Computed values

r2SCAN gives Hf$_8$In$_2$C$_3$N$_3$ [P-3m1] a mean Bader charge (Hf) of 1.79 e, a mean Bader charge (In) of -0.93 e, a mean Bader charge (C) of -2.15 e and a mean Bader charge (N) of -2.02 e.
r2SCAN+rVV10 with HSE06 band edges predicts that Ia-3 Y2O3(110) on R-3m CaCN2(01-12) has a valence offset (film less substrate) of -1.58 eV and a conduction offset (film less substrate) of -0.753 eV.
HSE06 predicts that Fr$_2$NaScBr$_6$ [Fm-3m] has a calculated band gap of 4.5 eV.
r2SCAN+rVV10 predicts that Sr$_3$SbAs [P2$_1$/c] has an energy above hull of 34 meV/atom, a cohesive energy of 3.61 eV/atom, a density of 4.35 g/cm³ and a formation energy with spin-orbit coupling of -1.274 eV/atom.
r2SCAN predicts that TlSbF$_8$ [Amm2] (remark: doubtful) has a hole mass (harmonic mean over directions) of 0.953 m_e.
HSE06 predicts that a (01-12)-oriented NASICON-type AgSn$_2$(PO$_4$)$_3$ surface (a half-occupied layer of AgO$_2$ termination above PO$_2$, from the bulk band edges) has a surface electron affinity of 4.5 eV.
r2SCAN gives Zr$_3$Pd$_2$PtAl$_3$ [P-62m] an elastic constant (C11) of 239 GPa, an elastic constant (C12) of 91.7 GPa, an elastic constant (C13) of 131 GPa, an elastic constant (C33) of 185 GPa and an elastic constant (C44) of 84.5 GPa.
r2SCAN+rVV10 shifted to the HSE06 gap predicts that C$_{12}$H$_7$CuF$_5$N [P-1] has an onset of direct absorption at 1 per μm of 3.28 eV, a calculated onset above band gap of 0.00 eV, an onset of direct absorption at 10 per μm of 4.17 eV, a direct absorption at 589 nm of 0.00 per μm and an efficiency of an ideal solar cell 0.5 μm thick by direct absorption of 1.9 %.
r2SCAN with HSE06 band edges gives a native B interstitial (B$_\text{i}$) in Ca$_2$B$_6$O$_{11}$ [P2$_1$/c] (remark: further charges may be stable) an emission width at 300 K (electron capture at charge +3) of 1.04 eV.
r2SCAN predicts that HfTi$_2$Sn [Cmcm] has a bulk modulus of 112 GPa.
r2SCAN gives CrMn2Co [Fm-3m] a calculated band gap of 0.0 eV.
r2SCAN+U gives cubic perovskite PbMnO$_3$ a states at the Fermi level of 0.33 per eV per atom.
r2SCAN gives LaVN$_2$ [C2] a nearest neighbours (V–N) of 1.81 Å and a nearest neighbours (La–N) of 2.49 Å.
r2SCAN predicts that ScHfRu$_2$ [P4/mmm] has a states at the Fermi level per eV per atom of its element (Sc 3d) of 0.27, a states at the Fermi level per eV per atom of its element (Hf 5d) of 0.34 and a states at the Fermi level per eV per atom of its element (Ru 4d) of 0.27.
r2SCAN predicts that Mg2HfPd8 [C2/m] has a quadrupole coupling size (Hf) of 222 MHz and a highest NQR line (Hf) of 44.3 MHz.
PBEsol gives AgAlSiSe$_4$ [I-4] a lowest optical phonon at the zone centre (negative if imaginary) of 51.54 cm⁻¹.
In the lab, unstrained CaV2O6 (C2/m) shows a highest zone-centre phonon of 958 cm⁻¹ (powder, Raman spectroscopy). PBEsol predicts that CaV$_2$O$_6$ [C2/m] ((001) plane strained biaxially by -4.5%) (remark: without LO-TO splitting) has a highest zone-center phonon of 999 cm-1.
G0W0@r2SCAN predicts that KSrN$_4$ [I4$_1$/amd] (start: r²SCAN) has a quasiparticle weight Z at the Fermi level by G0W0 from r2SCAN of 0.517, a narrowing of the bands at the Fermi level by G0W0 from r2SCAN of 13 % and an occupied bandwidth by G0W0 from r2SCAN of 1.74 eV.
rigid-ion Morse (force field) gives rock-salt ZnO [Fm-3m] (uniaxial [001] strain of +0.75%) an energy relative to the unstrained cell of 0.392 meV/atom and a uniaxial stress, positive in tension of 1.817 GPa.
HSE06 predicts that zinc-blende SiGe [F-43m] (+0.5% uniaxial strain along [110]) has a calculated smallest direct gap of 2.551 eV.
HSE06 predicts that PmSI [R-3m] (remark: 4f levels left out) has a calculated band gap of 3.3 eV.
r2SCAN gives Cs3Ag2PbF9 [P-3m1] a states at the Fermi level of 0.27 per eV per atom.
In the lab, ZrPd2In (Fm-3m) shows a Debye temperature of 221 K (polycrystal, calorimetric, T^3 term of low-temperature heat capacity in 5 kOe). PBEsol predicts that L21 ZrPd$_2$In has an elastic constant C44 of 66.94 GPa, a Poisson's ratio (Hill average) of 0.388, a longitudinal speed of sound in a polycrystal of 4.569 km/s, a transverse speed of sound in a polycrystal of 1.954 km/s and an elastic Debye temperature of 253.6 K.
r2SCAN gives TiNb12In3 [Pmmm] a volume of 19 Å³/atom.